| Compound | Symmetry | Case | Method | Remark | Result | observed |
|---|---|---|---|---|---|---|
| rhombohedral CsNa8Br | R3m, no. 160 | - | optB86b-vdW | - | net moment 0.00 μB/atom | - |
| rhombohedral Zn3Rh3O8 | R-3m, no. 166 | - | r²SCAN | metallic, and in good metals electrons carry most of the heat | bulk over shear modulus 3.11; longitudinal sound speed 6.28 km/s; transverse sound speed 2.98 km/s; mean sound speed 3.35 km/s; Debye temperature 450 K; minimum lattice thermal conductivity 1.4 W/(m K) | - |
| orthorhombic NbNiRh | Amm2, no. 38 | - | r²SCAN | metallic, and in good metals electrons carry most of the heat | bulk over shear modulus 3.43; longitudinal sound speed 5.64 km/s; transverse sound speed 2.59 km/s; mean sound speed 2.91 km/s; Debye temperature 360 K; minimum lattice thermal conductivity 1.0 W/(m K) | - |
| rhombohedral ZrSnO3 | R-3, no. 148 | CB electrons | HSE06 with spin–orbit coupling | - | Seebeck coefficient at 900 K (doping 1e+18 per cm³) -798 μV/K; Seebeck coefficient at 900 K (doping 1e+19 per cm³) -600 μV/K; Seebeck coefficient at 900 K (doping 1e+20 per cm³) -401 μV/K; Seebeck coefficient at 900 K (doping 1e+21 per cm³) -202 μV/K | - |
| tetragonal RuRh5Pt2 | I4/mmm, no. 139 | - | r²SCAN | - | reflectance (450 nm) 76 %; reflectance (550 nm) 80 %; reflectance (633 nm) 81 %; reflectance (650 nm) 81 % | - |
| tetragonal MgZr2Ni2 | P4/mbm, no. 127 | - | r²SCAN | - | bulk modulus 118 GPa | - |
| orthorhombic GaSCl | Amm2, no. 38 | - | HSE06+BSE | - | binding energy of the lowest direct exciton 0.906 eV; energy of the lowest bright exciton 3.526 eV; refractive index at 589 nm with excitons 2.150 | - |
| tetragonal ZrTi2CuCd2 | I4/mmm, no. 139 | - | AM05 | doubtful: it includes the strain energy of another functional's geometry | energy of formation -0.03 eV/atom | - |
| CuIr5S8 | F-43m | - | r²SCAN | - | calculated band gap with spin-orbit coupling 0.00 eV | - |
| monoclinic La(SeO3)F | P21/m, no. 11 | CB electrons | r2SCAN with spin–orbit coupling | - | Seebeck coefficient at 900 K (doping 1e+18 per cm³) -792 μV/K; Seebeck coefficient at 900 K (doping 1e+19 per cm³) -594 μV/K; Seebeck coefficient at 900 K (doping 1e+20 per cm³) -395 μV/K; Seebeck coefficient at 900 K (doping 1e+21 per cm³) -198 μV/K | - |
| rhombohedral MnRu2Al | R-3m, no. 166 | - | PBEsol+SOC | - | net moment 0.00 μB/atom | - |
| orthorhombic Tl2Cu2SiTe4 | Ibam, no. 72 | - | HSE06 | - | calculated band gap 0.00 eV | - |
| triclinic KYP2S6 | P-1, no. 2 | - | r²SCAN | - | energy of formation -1.13 eV/atom | - |
| tetragonal Hf2GeSi3 | I-4m2, no. 119 | - | r²SCAN | - | volume 16.6 Å³/atom | - |
| Ti6ZnAl | P4/mmm | - | r²SCAN | - | quadrupole coupling size (Al) 0.983 MHz; highest NQR line (Al) 0.295 MHz | - |
| R-3m Sb2Te3(0001) on F-43m ZnTe(111)B | - | - | r2SCAN+rVV10 | - | work of separation 0.381 J/m²; shortest distance across 2.70 Å; interface dipole -1.35 eV | - |
| C8H14N4O | P-1 | - | r2SCAN+rVV10 shifted to the HSE06 gap | - | onset of direct absorption at 1 per μm 4.18 eV; calculated onset above band gap 0.06 eV; onset of direct absorption at 10 per μm 4.30 eV; direct absorption at 589 nm 0.00 per μm; efficiency of an ideal solar cell 0.5 μm thick by direct absorption 0.0 % | - |
| trigonal W3MoS7Te | P3m1, no. 156 | - | HSE06+D3(BJ) | doubtful: it includes the strain energy of another functional's geometry | energy of formation -0.85 eV/atom | - |
| Ag4Ni3Sb2O10 | C2/m | at 300 K | r2SCAN+U | - | lattice thermal conductivity 14 W/(m K); isotopically pure lattice thermal conductivity 14 W/(m K); lattice thermal conductivity in 100 nm grains 7.3 W/(m K); lattice thermal diffusivity 5.6 mm²/s; isochoric heat capacity 2.44 MJ/(m³ K); heat capacity weighted anharmonic linewidth percent of frequency 1.3 | - |
| tetragonal SrPdCuGa2 | P4/nmm, no. 129 | - | r²SCAN | - | interband ε2 (0.5 eV) 57; interband ε2 (0.75 eV) 54; interband ε2 (1 eV) 39; interband ε2 (1.25 eV) 30; interband ε2 (1.5 eV) 25; interband ε2 (2 eV) 12 | - |
| double perovskite Sr2CuWO6 | - | - | r²SCAN | - | Neel temperature 34 K; mean field temperature 74 K; Curie Weiss temperature -89 K; magnon bandwidth 46 meV; fastest magnon speed 37 km/s | Néel temperature 24 K (by muon spin rotation, on a polycrystal), Curie-Weiss temperature -116 K |
| tetragonal K4AgF5 | I4/m, no. 87 | - | r²SCAN | - | electrons per atom (filled shells, K 3p) 6.0; band centre from the valence band top (filled shells, K 3p) -11.64 eV; electrons per atom (filled shells, Ag 4d) 10; band centre from the valence band top (filled shells, Ag 4d) -0.99 eV; electrons per atom (filled shells, F 2p) 5.8; band centre from the valence band top (filled shells, F 2p) -2.60 eV | - |
| HfTi2N | Cmmm | - | r²SCAN | - | elastic constant (C44) 58.8 GPa; elastic constant (C55) 112 GPa; elastic constant (C66) 113 GPa | - |
| SnTe3 | P4/mmm | (110) surface, 12.6 Å film | r2SCAN+rVV10 | doubtful: it includes the strain energy of another functional's geometry | surface energy 0.28 J/m2 | - |
| orthorhombic SrAu2Ga5 | Immm, no. 71 | - | r²SCAN | - | absorption of a small sphere in water (400 to 700 nm) 12 μm²/μm³; absorption of a small sphere in water (700 to 1350 nm) 3.5 μm²/μm³ | - |
| orthorhombic Ti5Ir6Ga | Immm, no. 71 | - | r²SCAN | - | states at Fermi level with spin-orbit coupling 0.53 per eV per atom | - |
| Y2FeIr3P4 | P-4m2 | - | r²SCAN | - | field gradient Vzz (Y) 1.15 ×10²¹ V/m²; field gradient's asymmetry (Y) 0.64; field gradient's asymmetry (Fe) 0.00 | - |
| monoclinic Ba2PtAu6Zn | C2/m, no. 12 | - | r²SCAN | - | states at Fermi level with spin-orbit coupling 0.38 per eV per atom | - |
| film of monoclinic YNbO4 (010) on rhombohedral Ga2O3 (01-12) | - | - | r2SCAN+rVV10 with HSE06 band edges | - | valence offset (film less substrate) -0.44 eV; conduction offset (film less substrate) 0.11 eV | - |
| monoclinic PdZrTe3 | P21/m, no. 11 | - | r2SCAN+rVV10 | - | reflectance (450 nm) 39 %; reflectance (550 nm) 43 %; reflectance (633 nm) 39 %; reflectance (650 nm) 38 % | - |
| monoclinic Mn3Cr(PO4)4 | Pm, no. 6 | - | HSE06 | - | calculated band gap 2.80 eV | - |
| trigonal Li6Zn2In4Ga8Se12S5 | P-3m1, no. 164 | - | r²SCAN | - | calculated Kane energy of the transition across the least direct gap 1.91 eV | - |